V3Te2 in No. 69 by PBEsol+DMFT → electronic heat capacity coefficient γ 11.285 mJ/(mol K²)
HfTa2TiO8 in No. 10, 2.5 GPa by PBEsol+DMFT → electronic heat capacity coefficient γ 45.24 mJ/(mol K²)
Ti6GaSi in No. 187 by DFT (r2SCAN) → energy above hull 25 meV/atom, cohesive energy 4.87 eV/atom, states at Fermi level 0.57 per eV per atom, unenhanced Sommerfeld coefficient 10.72 mJ/(mol K²), density 5.06 g/cm³
Sc5CdZn4 in P4/mmm by DFT (r2SCAN) → energy above hull 1 meV/atom, cohesive energy 3.10 eV/atom, states at Fermi level 0.78 per eV per atom, unenhanced Sommerfeld coefficient 18.3 mJ/(mol K²), density 5.20 g/cm³
B19 MoPt by PBEsol+DMFT → electronic heat capacity coefficient γ 4.238 mJ/(mol K²)
Zr4Cr2IrRh in No. 123 by PBEsol+DMFT → electronic heat capacity coefficient γ 23.552 mJ/(mol K²)
Rh2VAl in No. 225 by PBEsol+DMFT → electronic heat capacity coefficient γ 29.640 mJ/(mol K²)
Rh4AgCu in No. 38, lattice parameters set to Co4AgCu values by PBEsol+DMFT → electronic heat capacity coefficient γ 24.636 mJ/(mol K²)
ReSi in No. 198 by DFT (r2SCAN) → energy above hull 52 meV/atom, cohesive energy 6.40 eV/atom, states at Fermi level 0.62 per eV per atom, unenhanced Sommerfeld coefficient 2.90 mJ/(mol K²), density 13.13 g/cm³, formation energy with spin-orbit coupling -0.254 eV/atom [measured: Sommerfeld coefficient 4.28 mJ/(mol K²) (FeSi type), density 13.04 g/cm³ (X-ray), formation enthalpy -52.7 kJ/mol (cubic, 298 K, uncertainty 20.9 kJ/mol)]
L12 HfAl3 by DFT (r2SCAN) → vibrational entropy (50 K) 6.4 J/(mol K), vibrational entropy (100 K) 26.4 J/(mol K), vibrational entropy (200 K) 70.8 J/(mol K), vibrational entropy (298 K) 104.4 J/(mol K), vibrational entropy (600 K) 170.0 J/(mol K), vibrational entropy (1000 K) 220.4 J/(mol K)
YMg2Ge2 in No. 139 by DFT (r2SCAN) → energy above hull 111 meV/atom, cohesive energy 3.56 eV/atom, states at Fermi level 0.40 per eV per atom, unenhanced Sommerfeld coefficient 4.70 mJ/(mol K²), density 4.49 g/cm³
ordered Nb0.5Ta0.5Co5 in No. 149, 1.5 GPa by PBEsol+DMFT → electronic heat capacity coefficient γ 48.048 mJ/(mol K²)
Na2Se2O7 in No. 2 by DFT (r2SCAN) → isochoric heat capacity (50 K) 51 J/(mol K), isochoric heat capacity (100 K) 109 J/(mol K), isochoric heat capacity (200 K) 173 J/(mol K), isochoric heat capacity (298 K) 207 J/(mol K), isochoric heat capacity (600 K) 250 J/(mol K), isochoric heat capacity (1000 K) 264 J/(mol K)
Cr6MnFe in P4/mmm by DFT (r2SCAN) → energy above hull 124 meV/atom, cohesive energy 3.48 eV/atom, states at Fermi level 0.36 per eV per atom, unenhanced Sommerfeld coefficient 6.80 mJ/(mol K²), density 6.86 g/cm³
LiTl3Mn2Cl9 in P-3m1 by r2SCAN+U → energy above hull 35 meV/atom, states at Fermi level 0.14 per eV per atom, unenhanced Sommerfeld coefficient 4.8 mJ/(mol K²), density 4.76 g/cm³, formation energy with spin-orbit coupling -1.389 eV/atom
TaNbC in No. 62 by DFT (r2SCAN) → energy above hull 17 meV/atom, cohesive energy 7.96 eV/atom, states at Fermi level 0.19 per eV per atom, unenhanced Sommerfeld coefficient 1.35 mJ/(mol K²), density 11.35 g/cm³, formation energy with spin-orbit coupling -0.632 eV/atom
amorphous Te0.67Ge0.26Si0.07 by r2SCAN+rVV10 (remark: a learned potential made the glass) → vibrational entropy at 300 K 5.50 k_B per atom, zero-point energy 22.7 meV/atom
NiSb2 with copper occupying 2 out of 8 nickel sites by DFT (r2SCAN) → volume change on forming from the elements -12.2 %, heat of formation -0.122 eV/atom, energy above competing phases 0.024 eV/atom
NiCu2 in No. 164 by PBEsol+DMFT → electronic heat capacity coefficient γ 7.395 mJ/(mol K²)
WMo2O8 in No. 164, +3% (0001) biaxial strain, out-of-plane dimension fixed by PBEsol+DMFT → electronic heat capacity coefficient γ 11.08 mJ/(mol K²)
A15 Nb3Ge by DFT (r2SCAN) → energy above hull 50 meV/atom, cohesive energy 6.13 eV/atom, states at Fermi level 1.34 per eV per atom, unenhanced Sommerfeld coefficient 12.64 mJ/(mol K²), density 8.56 g/cm³ [measured: Sommerfeld coefficient 30.32 mJ/(mol K²) (by heat capacity), density 8.47 g/cm³ (β-W type, X-ray density)]
GdCuAl3 in No. 107 by DFT (r2SCAN) → energy above hull 0.0 meV/atom, cohesive energy 4.22 eV/atom, states at Fermi level 0.24 per eV per atom, unenhanced Sommerfeld coefficient 2.85 mJ/(mol K²), density 5.49 g/cm³
BaAu2SiTe4 in No. 23 by r2SCAN+rVV10 → vibrational entropy (50 K) 98.4 J/(mol K), vibrational entropy (100 K) 192.0 J/(mol K), vibrational entropy (200 K) 309.6 J/(mol K), vibrational entropy (298 K) 384.8 J/(mol K), vibrational entropy (600 K) 520.8 J/(mol K), vibrational entropy (1000 K) 622.4 J/(mol K)
Mg2MnNb2O8 in C2/c by r2SCAN+U → isochoric heat capacity (50 K) 26 J/(mol K), isochoric heat capacity (100 K) 88 J/(mol K), isochoric heat capacity (200 K) 188 J/(mol K), isochoric heat capacity (298 K) 243 J/(mol K), isochoric heat capacity (600 K) 299 J/(mol K), isochoric heat capacity (1000 K) 315 J/(mol K)
Sc5Ru4Zn in No. 123 by DFT (r2SCAN) → energy above hull 18 meV/atom, cohesive energy 5.25 eV/atom, states at Fermi level 0.61 per eV per atom, unenhanced Sommerfeld coefficient 14.3 mJ/(mol K²), density 6.87 g/cm³
fluorite-type CoSi2 in Fm-3m by PET-OMAD-S (machine-learned potential) → mean linear thermal expansion coefficient at 300 K 6.309 10⁻⁶/K, mean Grüneisen parameter at 300 K 1.317, heat capacity at constant pressure at 300 K 63.69 J/(mol K), entropy at 298.15 K 59.37 J/(mol K) [measured: linear thermal expansion coefficient 10 10⁻⁶/K, heat capacity 65.47 J/(mol K) (298.15 K), standard entropy 15.3 cal/(mol K) (CaF2 type, 298 K)]
Sc2Zn5Ga in No. 63 by DFT (r2SCAN) → energy above hull 52 meV/atom, cohesive energy 2.66 eV/atom, states at Fermi level 0.48 per eV per atom, unenhanced Sommerfeld coefficient 8.96 mJ/(mol K²), density 6.01 g/cm³
B2 RuGa by PBEsol+DMFT → electronic heat capacity coefficient γ 5.336 mJ/(mol K²)
bcc Mo by DFT (r2SCAN) → energy above hull 0.0 meV/atom, cohesive energy 5.63 eV/atom, states at Fermi level 0.55 per eV per atom, unenhanced Sommerfeld coefficient 1.30 mJ/(mol K²), density 10.19 g/cm³ [measured: cohesive energy 6.82 eV per atom (0 K), Sommerfeld coefficient 1.75 mJ/(mol K²) (enriched isotope Mo-100, ac calorimetry), density 10.22 g/cm³ (at STP)]
Zr4Co3NiSi4 in No. 121 by PBEsol+DMFT → electronic heat capacity coefficient γ 69.31 mJ/(mol K²)
Ni4In3Sn2Sb in No. 156 by PBEsol+DMFT → electronic heat capacity coefficient γ 10.26 mJ/(mol K²)
Sc3Rh2Au in No. 123 by DFT (r2SCAN) → energy above hull 20 meV/atom, cohesive energy 5.38 eV/atom, states at Fermi level 0.44 per eV per atom, unenhanced Sommerfeld coefficient 6.24 mJ/(mol K²), density 8.50 g/cm³, formation energy with spin-orbit coupling -0.991 eV/atom